Sc₂HfGa₉ (P4/mmm, no. 123) was studied in DFT-r2SCAN, where its magnitude of the Hf quadrupole coupling constant equals 286 MHz and its maximum hafnium nuclear quadrupole resonance (NQR) frequency equals 61.2 MHz. CaIn₂F₈ (C2/m, no. 12) was studied in DFT-r2SCAN, where its vibrational frequency with the highest IR intensity equals 361 1/cm, its intensity of the strongest IR band equals 493 km/mol, its total intensity of the IR-active modes equals 2643 km/mol and its frequency of the highest polar LO mode equals 628 1/cm. ZrRhB₄ (Pbam, no. 55) was studied in DFT-r2SCAN, where its 400–700 nm absorption cross section per volume of a sphere in water in the small-particle limit equals 14 μm²/μm³ and its 700–1350 nm absorption cross section per volume of a sphere in water in the small-particle limit equals 5.7 μm²/μm³. Within DFT-r2SCAN, LuAg₅F₈ (I4̄, no. 82) is found to have an average Bader charge of Ag of 0.76 e, an average Bader charge of Lu of 2.35 e and an average Bader charge of F of -0.77 e. Within DFT-PBEsol, Mn substituting for Ni (site 2 of 3) in IrCo10Ni3 (P3m1) (11.1% Mn) is found to have a density of states within about 0.4 eV of the Fermi energy of 1.073 states/eV per atom, a spin polarization near the Fermi level of -37.98 %, a M_tot per cell of 54.2 μB and a maximum local spin moment of 2.123 μB. Within DFT-HSE06, Mo₃WN₄ (P6̄m2, no. 187) is found to have a density of states within about 0.4 eV of the Fermi energy of 0.391 states/eV per atom. Within DFT-r2SCAN, Ba3Pt2In3 (Cmcm) is found to have a 5p orbital population per Ba atom (occupied states) of 5.9, a mean energy of the filled barium 5p states measured from the Fermi level of -13.95 eV, a 5d orbital population per Pt atom (occupied states) of 9.2, a mean energy of the filled platinum 5d states measured from the Fermi level of -2.91 eV, a 5s orbital population per In atom (occupied states) of 1.5 and a mean energy of the filled indium 5s states measured from the Fermi level of -5.30 eV. Within RS-DDH, BaSiN₂ (I4̄2d, no. 122) (under biaxial strain of +0.8% in the (110) plane) is found to have a calculated band gap Eg of 3.49 eV. As measured, unstrained BaSiN2 (Cmce) has a band gap of 4.1 eV (powder, diffuse reflectance).